{"formula": "Br8H2NaPu", "sg": "P-1, triclinic", "xc": "r2SCAN+rVV10", "magnetic moment [μ_B/atom]": 0.00}
{"formula": "sillimanite (Al2O5Si)", "sg": "Pnma, orthorhombic", "case": "negative charge carriers (e⁻)", "xc": "r2SCAN with spin–orbit coupling", "Seebeck coefficient at 300 K and a carrier concentration of 1e+18 cm⁻³ [μV/K]": -385, "Seebeck coefficient at 300 K and a carrier concentration of 1e+19 cm⁻³ [μV/K]": -196, "Seebeck coefficient at 300 K and a carrier concentration of 1e+20 cm⁻³ [μV/K]": -60}
{"formula": "Ag3F8Ir", "sg": "C2, monoclinic", "xc": "r2SCAN", "nearest-neighbour bond length d(Ir–F) [Å]": 1.91, "nearest-neighbour bond length d(Ag–F) [Å]": 2.12}
{"formula": "weberite-type O7Sm3Ta", "sg": "C222_1, orthorhombic", "xc": "r2SCAN", "remark": "signs depend on the cell's orientation", "second-order NLO tensor element d14 [pm/V]": -0.16}
{"formula": "YInO3", "sg": "Ibca", "xc": "HSE06", "calculated smallest direct gap [eV]": 3.65, "calculated band gap with SOC [eV]": 3.65, "density [g/cm3]": 5.99, "formation energy with respect to competing phases [meV per atom]": 38, "measured": "YInO3 (P63cm): band gap = 3.8 eV (powder, diffuse reflectance edge)"}
{"formula": "monolayer AlOCl stacked on monolayer MoSe2", "xc": "r2SCAN+rVV10 with HSE06 band edges", "conduction band lineup (AlOCl measured from MoSe2) [eV]": 2.43}
{"formula": "Al7F30H12LiN3NaSn", "sg": "P1, triclinic", "case": "start: r²SCAN", "xc": "G0W0 from r2SCAN", "minimum direct G0W0 band gap (r2SCAN starting point) [eV]": 10.45, "minimum direct gap minus fundamental gap from G0W0 on top of r2SCAN [eV]": 0.00}
{"formula": "niobium titanium tellurium oxide glass (Nb0.35Ti0.07Te0.58O2.175)", "xc": "r2SCAN+rVV10", "remark": "a learned potential made the glass", "harmonic specific heat at 100 K [J/(g K)]": 0.187, "harmonic specific heat at 150 K [J/(g K)]": 0.271, "harmonic specific heat at 200 K [J/(g K)]": 0.334, "harmonic specific heat at 250 K [J/(g K)]": 0.382, "harmonic specific heat at 300 K [J/(g K)]": 0.416, "harmonic specific heat at 400 K [J/(g K)]": 0.462}
{"formula": "C18H15ClN4O2", "sg": "P-1, triclinic", "xc": "r2SCAN+rVV10", "electron density-of-states effective mass [m₀]": 3.4, "effective density of states in the conduction band at 300 K [cm⁻³]": 1.6e+20, "ΔE to next CB [eV]": 0.01, "hole effective mass mh* [m₀]": 15, "hole DOS effective mass [m₀]": 9.7, "valence-band effective DOS at 300 K [cm⁻³]": 7.5e+20}
{"formula": "GaC3H7S2", "sg": "P-1, triclinic", "xc": "r2SCAN+rVV10", "energy offset between the first and second valence bands [eV]": 0.25}
{"formula": "GaIr3Y2", "sg": "P6_3/mmc, hexagonal", "case": "neutral vacancy on the Ir sublattice, 36 atoms per supercell", "xc": "PBEsol", "electronic density of states near the Fermi level (within about 0.4 eV) [states/eV per atom]": 0.612}
{"formula": "BiRaTl", "sg": "P3m1, trigonal", "xc": "r2SCAN+rVV10", "energy above the convex hull [meV per atom]": 0.0, "cohesive energy of the solid [eV/atom]": 2.88, "density [g/cm3]": 8.89, "SOC-corrected formation energy [eV/atom]": -0.696}